Calculated properties

Formula & Space group & Case & expt. & Functional & Remark & Result \\
\hline
wakefieldite-(Nd) (NdVO$_4$) & - & point defect P$_{\mathrm{V}}$, substitution level 1/6 & - & DFT (PBEsol) & - & a 7.261 Å; c lattice constant 6.328 Å; mean distance between the dopant and its 4 nearest neighbours 1.558 Å; relative change in volume per atom -1.155 % \\
GaAlP$_2$ & P$\bar{4}$m2, no. 115 & (110) in-plane biaxial strain of -1.6% & - & DFT (r2SCAN) & - & a 3.862 Å; c lattice constant 10.73 Å; volumetric mass density 3.293 g/cm³; average nearest-neighbor distance 2.350 Å; shortest center-to-vertex distance in the Ga coordination polyhedron 2.348 Å; first-shell Ga bond distance (max.) 2.353 Å \\
Zn$_2$GeSiN$_4$ & I$\bar{4}$2m, no. 121 & uniaxially strained by -2% along [001] & - & DFT (r2SCAN) & - & a 4.341 Å; c lattice constant 9.056 Å; volumetric mass density 5.596 g/cm³; average nearest-neighbor distance 1.836 Å; shortest center-to-vertex distance in the Si coordination polyhedron 1.760 Å; first-shell Si bond distance (max.) 1.760 Å \\
rhombohedral LaNiO$_3$ & - & point defect Be$_{\mathrm{Ni}}$, 12.5% Be-doped & - & DFT (r2SCAN) & - & a 5.448 Å; c lattice constant 13.07 Å; mean distance between the dopant and its 6 nearest neighbours 2.040 Å; relative change in volume per atom 0.929 % \\
β-tridymite SiO$_2$ & P6$_3$/mmc, no. 194 & - & a = 5.01, c = 8.18 Å (α-tridymite, hexagonal cell), density = 2.192 g/cm³ (β-tridymite) & hybrid DFT (HSE06) & - & a 5.231 Å; c lattice constant 8.537 Å; volumetric mass density 1.973 g/cm³; average nearest-neighbor distance 1.601 Å; mean bond length at the Si site for 4-fold coordination 1.601 Å \\
In$_3$N$_2$As & P3m1, no. 156 & point defect Sn$_{\mathrm{As}}$ (site 2 of 2), substitution level 1/6 & - & DFT (r2SCAN) & - & a 3.738 Å; c lattice constant 19.29 Å; mean distance between the dopant and its 4 nearest neighbours 2.729 Å; relative change in volume per atom 1.035 % \\
Fe$_2$Pd$_{12}$ZnHg & I4/mmm, no. 139 & FM ordering & - & DFT (PBEsol) & - & a 5.486 Å; c lattice constant 15.40 Å; volumetric mass density 11.86 g/cm³; average nearest-neighbor distance 2.689 Å \\
LiSrAlF6 & P-31c & - & a = 5.084, c = 10.21 Å (LiCaAlF6 type) & PBE+D3 & - & a 5.111 Å; c lattice constant 10.283 Å \\
VCo$_2$NiSi$_5$ & P3m1, no. 156 & point defect In$_{\mathrm{Si}}$ (site 1 of 5), substitution level 1/20 & - & DFT (r2SCAN) & - & a 3.790 Å; c lattice constant 9.490 Å; mean distance between the dopant and its 10 nearest neighbours 2.647 Å; relative change in volume per atom 2.232 % \\
Pd$_3$NiAu$_2$ & P4/mmm, no. 123 & non-spin-polarized & - & DFT (PBEsol) & - & a 2.809 Å; c lattice constant 11.13 Å; volumetric mass density 14.59 g/cm³; average nearest-neighbor distance 2.673 Å \\
Ag2CO3 & P21/m & Pb substituting for Ag, 1 in 12 & - & DFT (r2SCAN) & - & a 3.208 Å; b-axis length 9.770 Å; c lattice constant 4.931 Å; mean distance between the dopant and its 3 nearest neighbours 2.438 Å; relative change in volume per atom 2.644 % \\
GeS & Imma, no. 74 & - & GeS (amorphous): density = 3.31 g/cm³ (freshly precipitated powder) & HSE06+D3 & - & a 3.418 Å; b-axis length 4.140 Å; c lattice constant 15.19 Å; volumetric mass density 3.236 g/cm³; average nearest-neighbor distance 2.230 Å; mean bond length at the Ge site for 4-fold coordination 2.354 Å \\
CsBrF$_2$ & Pnnm, no. 58 & at a pressure of 2 GPa & - & DFT (r2SCAN) & - & a 4.919 Å; b-axis length 7.378 Å; c lattice constant 5.237 Å; volumetric mass density 4.382 g/cm³; average nearest-neighbor distance 2.210 Å; shortest center-to-vertex distance in the F coordination polyhedron 1.968 Å \\
KSb & P2$_1$/c, no. 14 & - & a = 7.156, b = 6.917, c = 13.355 Å (diffraction, on the paper's own axes) & rVV10 & - & a 7.209 Å; b-axis length 7.011 Å; c lattice constant 13.434 Å; unit cell parameter beta 115.34 degrees \\
CdSiP$_2$ chalcopyrite & - & point defect Ga$_{\mathrm{Cd}}$, 10% Ga-doped & - & DFT (r2SCAN) & - & a 5.681 Å; c lattice constant 10.43 Å; mean distance between the dopant and its 4 nearest neighbours 2.438 Å; relative change in volume per atom -0.929 % \\
Hf$_3$Rh$_3$Ni$_2$B & P$\bar{6}$2m, no. 189 & - & - & DFT (r2SCAN) & - & a 6.912 Å; c lattice constant 3.072 Å; volumetric mass density 12.71 g/cm³; average nearest-neighbor distance 2.437 Å; mean bond length at the Hf site for 13-fold coordination 2.824 Å \\
NbFeIrNi & Pmmm, no. 47 & (001) in-plane biaxial strain of -4.5% & - & DFT (PBEsol) & - & a 3.525 Å; b-axis length 3.554 Å; c lattice constant 3.940 Å; volumetric mass density 13.45 g/cm³; average nearest-neighbor distance 2.503 Å; shortest center-to-vertex distance in the Ni coordination polyhedron 2.503 Å \\
Hf$_6$PtAl$_2$ & P$\bar{6}$2m, no. 189 & uniaxially strained by +1.6% along [1$\bar{1}$00] & unstrained Hf6PtAl2 (P-62m): a = 7.905, c = 3.344 Å (polycrystal, X-ray powder diffraction) & DFT (r2SCAN) & - & a 7.986 Å; c lattice constant 3.323 Å; volumetric mass density 12.08 g/cm³; average nearest-neighbor distance 2.825 Å; shortest center-to-vertex distance in the Al coordination polyhedron 2.923 Å; first-shell Al bond distance (max.) 2.964 Å \\
RuPdZnGa & Pmmm, no. 47 & - & - & DFT (r2SCAN) & - & a 3.112 Å; b-axis length 4.138 Å; c lattice constant 4.251 Å; volumetric mass density 10.39 g/cm³; average nearest-neighbor distance 2.589 Å \\
Heusler TaRu2Al & Fm-3m & - & a = 6.13 Å (powder X-ray diffraction) & DFT (r2SCAN) & - & a 6.152 Å; volumetric mass density 11.70 g/cm³; average nearest-neighbor distance 2.664 Å \\
BaPtZnIn & R3m, no. 160 & point defect Al$_{\mathrm{Pt}}$, substitution level 1/8 & - & DFT (r2SCAN) & - & a 4.518 Å; c lattice constant 18.21 Å; mean distance between the dopant and its 6 nearest neighbours 2.768 Å; relative change in volume per atom 0.782 % \\
W$_2$CrSe$_4$Te$_2$ & P3m1, no. 156 & uniaxially strained by -1.2% along [0001] & - & r2SCAN+rVV10 & not the ground state; doubtful & a 3.348 Å; c lattice constant 20.51 Å; volumetric mass density 8.261 g/cm³; average nearest-neighbor distance 2.557 Å; shortest center-to-vertex distance in the Se coordination polyhedron 2.539 Å; first-shell Se bond distance (max.) 2.540 Å \\
rock-salt SnSe & Fm-3m & - & a = 6.02 Å (cF8); SnSe (Pnma): density = 6.179 g/cm³ (273 K) & DFT (PBEsol) & - & a 5.940 Å; volumetric mass density 6.264 g/cm³; average nearest-neighbor distance 2.970 Å; shortest center-to-vertex distance in the Se coordination polyhedron 2.970 Å; first-shell Se bond distance (max.) 2.970 Å \\
Al$_3$P$_2$Sb & I$\bar{4}$m2, no. 119 & uniaxially strained by -1% along [001] & - & DFT (r2SCAN) & - & a 4.047 Å; c lattice constant 16.93 Å; volumetric mass density 3.169 g/cm³; average nearest-neighbor distance 2.437 Å; shortest center-to-vertex distance in the Al coordination polyhedron 2.402 Å; first-shell Al bond distance (max.) 2.603 Å \\